Calculations on tetragonal FePtNi2N (P4/mmm, tetragonal) with M06-SX (remark: not the ground state) yield a calculated bandgap of 0.00 eV.

Calculations on Tl2POF5 (I4mm) with HSE06 yield a calculated bandgap of 4.61 eV.

With r²SCAN, we obtain for monoclinic TiNi4Ga (C2/m, monoclinic) a calculated bandgap of 0.00 eV.

Calculations on wurtzite-derived Mg2SbN3 with HSE06 yield a calculated bandgap of 2.75 eV.

As measured, CdI2 (phase not stated) has a band gap of 3.5 eV. With r²SCAN+rVV10, we obtain for 6H-CdI2 (P-3m1) a calculated bandgap of 2.60 eV.

With r²SCAN, we obtain for hexagonal Ti6CoSe2 (P-62m, hexagonal) a calculated bandgap of 0.00 eV.

Calculations on β-KSiH3 (Pnma) with HSE06 yield a calculated bandgap of 3.24 eV.

Calculations on tetragonal PdIrO4 (I4_1md, tetragonal) with HSE06 yield a calculated bandgap of 0.14 eV.

Calculations on trigonal Ga3N2As (P3m1, trigonal) (+2% biaxial strain in the (10-10) plane, other dimensions held) with HSEsol yield a calculated bandgap of 0.00 eV.

With HSE06, we obtain for Na2TlPuI6 (R3) a calculated bandgap of 2.61 eV.

Calculations on the monoclinic Cd2SnO4(100) surface (C2/m, monoclinic) (10.0 Å film) with HISS+SOC yield a calculated bandgap of 3.07 eV.

With DD-RSH-CAM+SOC, we obtain for K2Tl3InCl6 (C2) (on the lattice of K2Tl3InBr6) a calculated bandgap of 4.73 eV.

Calculations on monoclinic Y2BiSbSe6 (Pm, monoclinic) (on the lattice of Y2BiSbS6) with WC yield a calculated bandgap of 0.47 eV.

With HSE06, we obtain for orthorhombic K3Ba2F8 (Cmmm, orthorhombic) a calculated bandgap of 0.00 eV.

Calculations on monoclinic Zr2Mo3Ge4 (P2_1/c, monoclinic) with HSEsol yield a calculated bandgap of 0.00 eV.

Calculations on hexagonal Mo6RuAlC4 (P-6m2, hexagonal) with rev-vdW-DF2 yield a calculated bandgap of 0.00 eV.

Calculations on rhombohedral BiTlSe3 (R3m, rhombohedral) with HSE06+D3(BJ) yield a calculated bandgap of 0.59 eV.

Calculations on monoclinic Ho5O4(TeO3)2Cl3 (C2/m, monoclinic) with HSE06 (remark: 4f levels left out) yield a calculated bandgap of 4.91 eV.

With r²SCAN, we obtain for SrRh2B2 (I4/mmm) a calculated bandgap of 0.00 eV.

With HSE06, we obtain for monoclinic Rb2KTlCl4 (P2/m, monoclinic) a calculated bandgap of 5.03 eV.

With r²SCAN0, we obtain for BaSrCuSi2O7 (P21) a calculated bandgap of 5.32 eV.

Experiment gives ScVO4 (I41/amd) at ambient pressure an optical gap of 3.49 eV (77 K, lowest band of the luminescence excitation spectrum). With HSE06, we obtain for zircon-type ScVO4 (at 8 GPa) a calculated bandgap of 4.31 eV.

Calculations on HfSe (P4/nmm) with HSE06+D3(BJ) yield a calculated bandgap of 0.00 eV.

Calculations on orthorhombic La4SnSbO (Cmcm, orthorhombic) with r²SCAN+rVV10 yield a calculated bandgap of 0.00 eV.